At the r2SCAN level, Ir1 Ni2 Pt1 [R-3m] shows a states at the Fermi level per eV per atom of its element (Ni 3d) of 0.73, a states at the Fermi level per eV per atom of its element (Ir 5d) of 0.74 and a states at the Fermi level per eV per atom of its element (Pt 5d) of 0.56.
According to HSE06 with spin–orbit coupling, holes in Bi2O2(TeO3) [Aem2] has a Seebeck coefficient at 900 K (doping 1e+18 per cm³) of 688 μV/K, a Seebeck coefficient at 900 K (doping 1e+19 per cm³) of 490 μV/K, a Seebeck coefficient at 900 K (doping 1e+20 per cm³) of 293 μV/K and a Seebeck coefficient at 900 K (doping 1e+21 per cm³) of 109 μV/K.
According to HSE06, As1 Cu2 Na1 S4 [Pmn2_1] has a calculated least direct gap of 1.89 eV.
At the r²SCAN+rVV10 level, La3 P1 Se2 [C2/c] shows a permittivity at 633 nm (ε1) of 2.2 and a permittivity at 633 nm (ε2) of 1.4.
At the r²SCAN+rVV10 level, Cl1 I5 Pa1 Rb2 [I4mm] shows an electrons per atom (filled shells, Rb 4p) of 6.0, a band centre from the valence band top (filled shells, Rb 4p) of -11.88 eV, an electrons per atom (filled shells, Pa 6d) of 2.4, an electrons per atom (filled shells, Pa 5f) of 1.9, a band centre from the valence band top (filled shells, Pa 5f) of -1.06 eV and an electrons per atom (filled shells, I 5p) of 5.3.
According to BLYP, inyoite (CaB3O3(OH)5·4H2O) has a formation energy of -1.5 eV/atom.
At the r2SCAN level, Co1 La1 Sr1 Y2 [P4/mmm] shows a log moment slope with log volume of 3.85 and a hydrostatic bulk modulus of 35.2 GPa.
According to r2SCAN, Ir2AuGa2 [P4/mbm] has a volume of 15 Å³/atom.
According to HSE06 with spin–orbit coupling, valence-band holes in SBN50 [P4/mmm] has a highest power factor over relaxation time (300 K) of 38 ×10¹⁰ W/(m K² s), a highest power factor over relaxation time (600 K) of 62 ×10¹⁰ W/(m K² s) and a highest power factor over relaxation time (900 K) of 72 ×10¹⁰ W/(m K² s).
At the r²SCAN with HSE06 band edges level, a promethium atom occupying a strontium lattice site (Pm_Sr) in hexagonal strontium aluminate [P6_3] (2b site at fractional coordinates 1/3, 2/3, 0.48, optimal growth conditions for forming this defect) (remark: further charges may be stable) shows a formation energy with Fermi level in mid gap of -0.90 eV.
At the HSE06+D3(BJ) level, a neutral selenium-site vacancy (V_Se) in Mo1 S1 Se1 [Pmma] (24-atom host supercell) shows a calculated widest gap near the Fermi level of 0.514 eV and a calculated gap between filled and empty levels of 0.514 eV. Measurements on Mo1 S1 Se1 (P3m1) find an optical gap of 1.78 eV (film, 1 layer, 0 K, photoluminescence of the neutral exciton).
At the r2SCAN level, CaGa2O4 [Ama2] shows a mean electronic permittivity of 3.20.
At the HSE06 level, corundum-type Mg4Nb2O9 shows a calculated least direct gap of 5.38 eV, a density of 4.41 g/cm³ and an energy above competing phases of -21 meV/atom.
At the r²SCAN+rVV10 level, MgCdTe2 [P3m1] (at 300 K) shows a lattice thermal conductivity (a) of 5.8 W/(m K), a lattice thermal conductivity (b) of 5.8 W/(m K) and a lattice thermal conductivity (c) of 5.0 W/(m K).
At the r²SCAN+rVV10 level, sodium octahydrotriborate [Pmn2_1] shows a bulk over shear modulus of 1.86, a longitudinal sound speed of 5.46 km/s, a transverse sound speed of 3.05 km/s, a mean sound speed of 3.40 km/s, a Debye temperature of 505 K and a minimum lattice thermal conductivity of 1.6 W/(m K).
According to r2SCAN, Ca3 Rh2 Zn9 [Immm] has an elastic constant (C11) of 132 GPa, an elastic constant (C12) of 43.5 GPa, an elastic constant (C13) of 70.5 GPa, an elastic constant (C22) of 102 GPa, an elastic constant (C23) of 45.7 GPa and an elastic constant (C33) of 92.3 GPa.
At the r2SCAN level, Mg1 Pt7 [Fm-3m] shows a field gradient Vzz (Mg) of 0.00 ×10²¹ V/m².
At the r²SCAN with HSE06 band edges level, an aluminum atom occupying a silicon lattice site (Al_Si) in silicon dioxide [I-42d] (growth conditions giving the lowest defect formation energy) (remark: further charges may be stable) shows a formation energy with Fermi level at valence band top (charge 0) of 1.66 eV and a formation energy with Fermi level at valence band top (charge -1) of 4.65 eV.
According to r²SCAN with HSE06 band edges, a native cesium interstitial (Cs_i) in Cs4 H10 Mg3 [Cmce] (remark: further charges may be stable) has a unpaired electrons (charge +1) of 0.00 and a unpaired electrons (charge 0) of 1.
At the r²SCAN+rVV10 level, Rb1 S1 Se2 Ti1 [P-1] shows an electron effective mass of 1.80 m_e.
At the r²SCAN+U level, Ba1 F8 Mo2 [Immm] shows a bulk over shear modulus of 2.37, a longitudinal sound speed of 4.31 km/s, a transverse sound speed of 2.24 km/s, a mean sound speed of 2.51 km/s, a Debye temperature of 305 K and a minimum lattice thermal conductivity of 0.82 W/(m K).
According to r2SCAN, H6 Rb4 Zn1 [Cm] has a volume of 23 Å³/atom.
According to MACE-MPA-0 (machine-learned potential), Au1 Hf1 Pd4 [F-43m] has a lowest optical phonon at the zone centre (negative if imaginary) of -60.19 cm⁻¹.
According to r2SCAN, the (011) surface plane of Fe3 Ni2 [Immm] (top layer Ni, then Fe) has a surface energy of 2.6 J/m2.
At the r2SCAN level, strontium orthostannate [P4_2/ncm] shows a shear modulus of 56.8 GPa, a Young's modulus of 148 GPa, a Poisson ratio of 0.30, a density of 5.71 g/cm³, a hydrostatic bulk modulus of 122 GPa and a universal anisotropy index of 0.35. When Sr2SnO4 (I4/mmm) is measured, the bulk modulus is 122 GPa (powder, synchrotron XRD in a diamond anvil cell).
At the LDA level, rock-salt tantalum monocarbide shows an isotropic shear modulus of 241 GPa, an isotropic Young's modulus of 590 GPa, an isotropic Poisson's ratio of 0.227, an elastic constant C11 of 819 GPa, an elastic constant C12 of 132 GPa and an elastic constant C13 of 132 GPa. When it is measured, the shear modulus is 220 GPa (B1, 300 K), the Young's modulus is 560 GPa, the Poisson's ratio is 0.25, the C11 is 595 GPa (B1, single crystal, ultrasonics) and the C12 is 150 GPa (B1, single crystal, neutron data).
According to r²SCAN+rVV10, Ba1 P1 Zn1 [C2/m] has an interband ε2 (3 eV) of 11 and an interband ε2 (5 eV) of 8.0.
At the r2SCAN level, the (331) surface plane of half-Heusler NbCoSb [F-43m] shows a surface energy of 1.2 J/m2.
At the r2SCAN level, Mg2SnGeP4 [I-4] shows a rms displacement along one axis (Mg, 0 K) of 6.0 pm, a rms displacement along one axis (Mg, 300 K) of 10.8 pm, a rms displacement along one axis (P, 0 K) of 5.1 pm, a rms displacement along one axis (P, 300 K) of 9.4 pm, a rms displacement along one axis (Ge, 0 K) of 4.1 pm and a rms displacement along one axis (Ge, 300 K) of 8.7 pm.
According to r²SCAN with spin–orbit coupling, P1 Sb3 Sn2 Zn2 [C2] (remark: The undoped crystal's own electrons and holes change the coefficient by 10 μV/K or more up to 10¹⁹ per cm³ at 600 K and up to 10¹⁹ at 900 K, and the second set's often at heavier doping and lower temperature too. Those values, of which some even have their sign reversed, hang on the gap, and on giving electrons and holes the same relaxation time. r2SCAN usually makes a gap too narrow. HSE06 gives these bands a gap of 0.55 eV) has a undoped Seebeck coefficient (third, 300 K) of -354 μV/K, a undoped Seebeck coefficient (third, 600 K) of -203 μV/K and a undoped Seebeck coefficient (third, 900 K) of -146 μV/K.
At the r²SCAN+U level, alpha-VO(TeO3) [P2_1/c] shows a Curie temperature of 24 K, a mean field temperature of 61 K, a Curie Weiss temperature of 61 K, a magnon bandwidth of 61 meV, a spin wave stiffness of 45 meV Å² and an exchange stiffness of 0.24 pJ/m.
According to r²SCAN+U, Br6 Tl3 U1 [P2_1/c] has an electrons per atom (filled shells, Br 4p) of 5.3 and a band centre from the valence band top (filled shells, Br 4p) of -3.28 eV.